Calculated properties

PBEsol predicts that Ca2SrN2 (space group P-3m1) has a net moment of 0.00 μB per atom.
r²SCAN predicts that Cr3Si-type Nb3Sb has a spin polarisation of the current, negative for the minority spin of 0.0 %, a lowest plasma frequency of any direction of 2.35 eV, a highest plasma frequency of any direction of 2.35 eV, a resistivity times mean free path of 32.5 10⁻¹⁶ Ω m², a resistivity times mean free path, along the best axis of 32.5 10⁻¹⁶ Ω m² and a resistivity times mean free path, along the worst axis of 32.5 10⁻¹⁶ Ω m².
r²SCAN gives Ta2Si (space group I4/mcm) (at 16 GPa) a resistivity times mean free path, ρλ (along c) of 15.11 10⁻¹⁶ Ω m².
r2SCAN+rVV10 predicts that HgCs6Te4 (space group P63mc) has a shear modulus of 5.2 GPa and a Young's modulus of 13.7 GPa.
PBEsol gives LaRbS2 (space group R-3m) (on the lattice of KLaS2) a mean distance to the nearest neighbour of 2.957 Å and a mean distance from the Rb site to its 6 nearest neighbours of 3.255 Å.
PET-OMAD-S (machine-learned potential) predicts that delafossite CuAlO2 (space group R-3m) (-0.5% biaxial strain in the (0001) plane) (remark: without LO-TO splitting) has a top optical phonon of 749 cm⁻¹. Experiment gives unstrained CuAlO2 (delafossite, R-3m) a highest zone-centre phonon of 767 cm⁻¹ (powder, Raman spectroscopy).
r²SCAN predicts that Os3As4Te2 (space group P21/c) has a shear modulus of 111 GPa and a Young's modulus of 270 GPa.
PBE predicts that Tl2AlF5 (space group Cmcm) has a density of 5.69 g/cm³, an energy above competing phases of -14 meV/atom and a cohesive energy of 4.34 eV/atom.
self-consistent phonons (a learned potential corrected by r2SCAN, on DFT's structure as the potential relaxed it when warm) gives GaLiGeO4 (space group Imma) (temperature: 300) a lowest static frequency in the superlattice at 300 K by SCPH in a potential corrected to r2SCAN of 84 cm⁻¹, a static frequency of the softest mode that doubles the cell at 300 K by SCPH in a potential corrected to r2SCAN of 84 cm⁻¹, a static frequency of the lowest optical mode at Γ at 300 K by SCPH in a potential corrected to r2SCAN of 122 cm⁻¹, a static frequency of the lowest optical mode at Γ, if it's polar, at 300 K by SCPH in a potential corrected to r2SCAN of 122 cm⁻¹, an anharmonicity σ at 300 K by SCPH in a potential corrected to r2SCAN of 0.22 and a volume at 300 K by SCPH in a potential corrected to r2SCAN of 9.97 Å³ per atom. Experimentally, GaLiGeO4 (R-3) has a volume of 12.41 Å³/atom (diffraction).
PBE+D3(BJ) predicts that a sheet of ZnCl2 (space group P42/nmc) (3 layers) has a cleavage energy of 0.20 J/m².
HSE06 predicts that Mg3AsCl3 (space group Pm-3m) has a calculated band gap of 3.13 eV.
r²SCAN gives CrB-type SrGe (space group Cmcm) an energy of formation of -0.72 eV per atom.
PBEsol predicts that Cu3Pt2 (space group P-3m1) has a lattice constant a of 4.123 Å, a lattice constant c of 5.025 Å, a density of 13.03 g/cm³ and a mean distance to the nearest neighbour of 2.463 Å.
HSE06+D3 gives KNbS2 (space group P63/mmc) a volume of 18.9 Å³ per atom. Measurements on KNbS2 (P63/mmc) find a volume of 19.65 Å³/atom (diffraction).
LAK gives rhombohedral In2O3 (+3.6% biaxial strain in the (0001) plane, other dimensions held) a mean electron mass of 0.16 electron masses. In the lab, unstrained In2O3 (cubic, Ia-3) shows an electron mass of 0.3 m_e.
optB88-vdW predicts that Os2RuTi3 (space group P-3m1) has an energy of formation of -0.75 eV per atom.
PBE gives Ir3Ag (space group Pm-3m) a volume of 15.1 Å³ per atom.
r²SCAN predicts that Ni3ZrB2 (space group P6/mmm) has a largest atomic moment of 0.33 μB, a magnetisation of 0.28 T, a size of the spin polarisation at Fermi level of 34 % and a lead of parallel spins over the best other order of 7.5 meV per magnetic atom.
r²SCAN gives Ni6Si2B (space group P-62m) an energy of formation of -0.47 eV per atom.
r2SCAN+rVV10 gives LaCs3Cl6 (space group Fm-3m) a density of 2.93 g/cm³, an energy above competing phases of 120 meV/atom and a cohesive energy of 3.91 eV/atom.
r2SCAN+rVV10 predicts that TaAlO4 (space group C2/m) has an energy of formation of -3.24 eV per atom.
PBE predicts that NaLi3GeO4 (space group P21/m) has a calculated least direct gap of 3.90 eV.
HSE06 predicts that Sc2CaO4 (space group Fd-3m) has a volume of 13.3 Å³ per atom. In the lab, Sc2CaO4 (Pnma) shows a volume of 11.80 Å³/atom (diffraction).
PBEsol predicts that ordered YAs0.75P0.25 (space group Pm-3m) has a bulk modulus of 85 GPa.